[r²SCAN+rVV10] La2SnI2 in P-3m1, #164: cell volume per atom = 40.3 A^3/atom
[DFT-r2SCAN] GeNb(PO4)3 in R3c: number of electrons in occupied 3p states per P atom = 1.0, occupied P 3p band center relative to the valence band maximum = -5.37 eV, number of electrons in occupied 2p states per O atom = 5.0, occupied O 2p band center relative to the valence band maximum = -3.01 eV
[r²SCAN with HSE06 band edges] tetragonal HfO2, V_O (remark: further charges may be stable): spectral width of the emission at T = 300 K (h⁺ capture, initial q = 0) = 0.66 eV
[r²SCAN with HSE06 band edges] Sr3P6O6N8 in P-3, #147, V_N, 6g site at (0.03, 0.33, 0.39) (remark: further charges may be stable): no-phonon line energy for electron trapping by the defect in charge state 0 = 3.02 eV, relaxation energy for electron capture in charge state 0 = 1.41 eV, average phonon energy for electron capture in charge state 0 = 73 meV, lower-bound estimate of the Huang–Rhys parameter S for electron trapping in charge state 0 = 19.4, classical activation energy for non-radiative electron capture by a centre of charge 0 = 0.46 eV, peak photon energy emitted if electron capture by the 0 charge state is radiative = 1.61 eV
[r²SCAN+U] Ag2MgCoF6 in P21/c: largest sphere-integrated spin magnetic moment = 2.65 Bohr magnetons, average spin splitting in the highest 1 eV of occupied states = 0.008 eV, average spin splitting in the lowest 1 eV of unoccupied states = 0.002 eV, stabilization energy of the best altermagnetic state over the best competing magnetic state = -0.1 meV per magnetic atom
[r²SCAN+U] brannerite-type CdV2O6, temperature: 300: phonon thermal conductivity κph in the direction where it is highest, from the Boltzmann equation with r2SCAN+U at 300 K = 7.17 W m⁻¹ K⁻¹, orientation-averaged κph at 300 K with all elements monoisotopic (Boltzmann transport, r2SCAN with a Hubbard U correction) = 4.38 W m⁻¹ K⁻¹, 4-phonon to total scattering rate ratio τ_4ph⁻¹/τ_tot⁻¹ for heat-carrying modes (phonon BTE, r2SCAN+U, 300 K) = 11.1 %, Λ50 (r2SCAN+U phonon BTE, 300 K) = 5.4 nm, r2SCAN+U phonon thermal conductivity in the a direction at 300 K from Boltzmann transport theory = 3.00 W m⁻¹ K⁻¹, r2SCAN+U phonon thermal conductivity in the b direction at 300 K from the Boltzmann transport equation = 7.17 W m⁻¹ K⁻¹
[r²SCAN+rVV10] MgInTe2 in R-3m: abs. cross section per particle volume (small sphere in water, 400–700 nm) = 13 μm²/μm³, abs. cross section per particle volume (small sphere in water, 700–1350 nm) = 7.6 μm²/μm³
[HSE06 + SOC] HgIn2Se4 in I-4, #82, electron carriers: Seebeck coefficient α for a doping density of 1e+18/cm³ at 300 K = -238 μV K⁻¹, Seebeck coefficient α for a doping density of 1e+19/cm³ at 300 K = -85 μV K⁻¹, Seebeck coefficient α for a doping density of 1e+20/cm³ at 300 K = -23 μV K⁻¹
[HSE03] Ca3GeO in Imma, #74, uniaxial strain ε = -1% along [100]: theoretical VBM–CBM gap = 0.46 eV [experiment: unstrained Ca3GeO (Imma): band gap 0.8 eV (powder, diffuse reflectance)]
[DFT-r2SCAN] Y4TeS2 in R-3m, #166: bulk modulus B = 72 GPa
[r²SCAN with HSE06 band edges] BiRhS in P213, #198, N_S: number of unpaired electrons in the +1 charge state = 0.00, number of unpaired electrons in the 0 charge state = 1, number of unpaired electrons in the -1 charge state = 0.00
[DFT-r2SCAN] NaYb(BH4)4 in C2/c, #15: Pugh ratio (K/G) = 1.90, longitudinal elastic wave velocity (vl) = 2.59 km/s, shear sound velocity = 1.44 km/s, average sound velocity = 1.60 km/s, ΘD = 221 K, minimum phonon thermal conductivity = 0.65 W m⁻¹ K⁻¹